Q: What does r2SCAN give for TaMoC2 in R-3m?
A: The V/N is 10.7 Å³ per atom.

Task: estimate the r²SCAN+U result for Mn2VO4 in Imma.
Answer: maximum magnetic moment on an individual atom 4.08 Bohr magnetons

Task: estimate the G0W0 with spin-orbit coupling result for SrSiH6 in R-3m.
Answer: calculated energy band gap 4.19 eV

Q: What does LDA give for white tin (Sn) (at 2 GPa)?
A: The lowest optical phonon frequency at Γ (imaginary shown as negative) is 47.83 1/cm.

Task: estimate the r²SCAN+rVV10 result for NaGaTe2 in Pna21.
Answer: rigidity modulus 11.5 GPa and Young modulus 28.8 GPa

Q: What does HSE06 give for NaOCN in R3m?
A: The calculated minimum direct energy gap is 6.14 eV.

Q: What does r²SCAN+rVV10 give for double perovskite Ba2InTaO6?
A: The V/N is 14.2 Å³ per atom.

As measured, PdO (P42/mmc) has a highest zone-centre phonon of 651 cm⁻¹ (B1g, highest of Raman-active modes only, Raman scattering).
Task: estimate the r2SCAN result for tetragonal PdO (remark: without LO-TO splitting).
Answer: highest-frequency Γ mode without LO–TO splitting 607 1/cm

Q: What does r2SCAN give for HfWAlC in P-6m2?
A: The ab-plane electron-phonon resistivity at room temperature is 60.81 uOhm cm, the c-axis ρ_e-ph at room temperature is 121.4 uOhm cm and the electron mean free path at room temperature is 2.126 nm.

Q: What does r²SCAN+D4 give for TiNb2Br7 in I4/mmm?
A: The theoretical density is 4.65 g/cm3 and the energy above the lowest-energy combination of other phases is 55 meV/atom.

Q: What does HSE06+D3 give for ordered Ga0.5Al0.5Se in P-3m1?
A: The magnetic moment is 0.00 Bohr magnetons per atom.

Task: estimate the rev-vdW-DF2 result for skippenite (Bi2TeSe2) in R-3m.
Answer: magnetic moment 0.00 Bohr magnetons per atom

Q: What does PBE+D3(BJ) give for LuLi in Pm-3m?
A: The D(E) averaged from about 0.2 eV below to about 0.2 eV above E_F is 0.998 states/eV per atom, the mean magnitude of the group velocity on the Fermi surface is 3.244 10⁵ m/s, the Drude ħω_p (rms average over x, y and z) is 3.820 eV and the product of resistivity and electron mean free path, averaged over directions is 13.25 10⁻¹⁶ Ω m².

Q: What does r²SCAN+D4 give for IrW2Te4I3 in P312?
A: The theoretical density is 8.02 g/cm3 and the energy above the lowest-energy combination of other phases is 124 meV/atom.

Task: estimate the r2SCAN result for ZnPd(CN)4 in I-4m2.
Answer: high-frequency dielectric constant 2.77, min. optical phonon freq. (Γ point) 67 1/cm and maximum phonon frequency ω_max at Γ (with NAC) 2276 1/cm

Task: estimate the r2SCAN result for YNi12B6 in R-3m.
Answer: V/N 9.9 Å³ per atom

Q: What does PBE give for Zr2InC MAX phase (wavelength: 633, thickness: 10)?
A: The chroma C* is 6, the solar absorptance α_s (flat surface) is 48 %, the T_vis (daylight, 10 nm thick film) is 24 %, the width of the spectral range with hyperbolic behavior is 0.00 eV and the absolute reflectance anisotropy between polarizations at 633 nm is 4 points.

Task: estimate the VASP (r²SCAN) result for InP:Cd (N_Cd = 1.2×10¹⁵ cm⁻³, ε = +0.52%) (remark: the next with an even envelope).
Answer: separation from the next energy level 24.4 meV

Q: What does PBE+D3(BJ) give for a sheet of Cd2AsI (double layer, interlayer rotation 180°, I at the As top site)?
A: The interlayer binding energy E_b of the two sheets is 0.195 J/m2.

Task: estimate the r2SCAN result for LaGdIr6B4 in P6/mmm.
Answer: maximum magnetic moment on an individual atom 7.04 Bohr magnetons, magnetization 0.50 T, absolute DOS spin polarization at E_F 2 % and E(lowest non-FM order) − E(FM) 0.0 meV per magnetic atom

Task: estimate the PBE result for delafossite AgInO2 in R-3m ((0001)-plane biaxial strain: +0.5%) (remark: doubtful: the gap is so narrow that the bands may be inverted).
Answer: harmonic mean of the directional hole effective masses 1.280 mₑ

As measured, W0.5Mo0.5S2 (alloy, P63/mmc) has a band gap of 2.2 eV (1 layer, 300 K, scanning tunnelling spectroscopy).
Q: What does PBE+D3(BJ) give for a sheet of ordered W0.5Mo0.5S2 in Pmma (3-layer stack)?
A: The calculated energy band gap is 0.98 eV.

Q: What does r2SCAN give for W3CoB in Cmcm (spin-unpolarized)?
A: The formation energy per atom is 0.12 eV/atom.

Task: estimate the r2SCAN result for Ca4LaSbTe4 in Cmmm.
Answer: theoretical density 4.65 g/cm3 and cohesive energy per atom 4.19 eV/atom

Q: What does PBE+D3(BJ) give for neutral H at an interstitial site (H(i)) in anti-PbCl2-type Cs2Se (24-atom supercell)?
A: The net μ_spin per cell is 1 Bohr magnetons and the largest single-site spin moment (m_max) is 0.139 Bohr magnetons.

Task: estimate the PBE result for IrBeAl in P-62m.
Answer: magnetic moment 0.00 Bohr magnetons per atom

Task: estimate the r2SCAN result for Ta2Os2Ga in R-3m.
Answer: V/N 15.5 Å³ per atom

Q: What does HSE06 give for ordered Hf0.75Ti0.25O2 in P-4m2?
A: The calculated lowest direct bandgap is 3.850 eV.

Task: estimate the MACE-MPA-0 (machine-learned potential) result for a sheet of BN (+3% biaxial strain in its plane).
Answer: lowest optical phonon frequency at Γ (imaginary shown as negative) 541.5 1/cm

Q: What does PBE0 give for K3Cl2Br in P-3m1 (-1% biaxial strain in the (0001) plane)?
A: The calculated lowest direct bandgap is 6.725 eV.

In the lab, SrSe (Fm-3m) shows a band gap of 3.81 eV (NaCl type, single crystal, 2 K, indirect, X conduction band to Gamma valence band).
Task: estimate the B3PW91 result for rock-salt SrSe in Fm-3m.
Answer: calculated energy band gap 3.79 eV

Q: What does HSE06 give for Tl2FeGaSe4 in I-42m?
A: The calculated minimum direct energy gap is 1.10 eV.